Task: estimate the LDA (VWN) result for Ga3BN2P2 (P-4m2, No. 115).
Answer: calculated smallest direct gap 0.252 eV

Task: estimate the GGA-PBEsol result for CsRbLi2Se2 (P4mm, No. 99) (keeping the CsKLi2Se2 lattice).
Answer: calculated smallest direct gap 2.449 eV

Task: estimate the ωB97X result for Al2CS (I-42d, No. 122).
Answer: calculated smallest direct gap 7.308 eV

Q: What does LC-ωPBE give for Y2ZrO5 (Cmc21, No. 36) (keeping the Bi2ZrO5 lattice)?
A: The calculated smallest direct gap is 9.993 eV.

Q: What does TM give for Sr3TaVO8 (R3m, No. 160) (keeping the Sr3VAsO8 lattice)?
A: The calculated smallest direct gap is 3.885 eV.

Q: What does PBE0 give for Cu2CdSiS2Se2 (C2, No. 5) (under +0.75% shear between [100] and [010])?
A: The calculated smallest direct gap is 2.558 eV.

Q: What does r²SCAN0 give for In2AlPSb2 (Cm, No. 8)?
A: The calculated smallest direct gap is 1.826 eV.

Task: estimate the LDA result for a sheet of BSe (double layer, interlayer rotation 180°, Se–Se eclipsed across the interface).
Answer: calculated smallest direct gap 2.986 eV

Task: estimate the HSEsol result for InBr (Cmcm, No. 63) (-4.5% biaxial strain parallel to (010)).
Answer: calculated smallest direct gap 1.285 eV
Experiment gives unstrained InBr (Cmcm) a smallest direct gap of 2.33 eV (2 K, polarised reflection).

Q: What does evGW0@PBEsol give for GeSiC2 (P-4m2, No. 115) (at 2 GPa)?
A: The calculated smallest direct gap is 2.680 eV.

Task: estimate the r²SCAN result for YZn3As3 (P63/mmc, No. 194) (keeping the YZn3P3 lattice) (remark: doubtful: the gap is so narrow that the bands may be crossed or inverted).
Answer: calculated smallest direct gap 1.200 eV

Q: What does r²SCANh give for HfSi3C4 (R3m, No. 160)?
A: The calculated smallest direct gap is 2.240 eV.

Q: What does HSE give for CdMgSSe (R3m, No. 160) (+0.75% biaxial strain parallel to (0001))?
A: The calculated smallest direct gap is 2.188 eV.

Task: estimate the HISS result for the (100) MgCd2S2Se surface (Imm2, No. 44) (film 8.3 angstroms in thickness).
Answer: calculated smallest direct gap 3.401 eV

Task: estimate the HSEsol result for Ag2GaBSe4 (I-4, No. 82) (keeping the Ag2InBSe4 lattice).
Answer: calculated smallest direct gap 1.569 eV

Q: What does HSE06+D3 give for C4H6N6O3 (C2/c) (+1.2% biaxial strain in the (001) plane)?
A: The calculated smallest direct gap is 3.551 eV.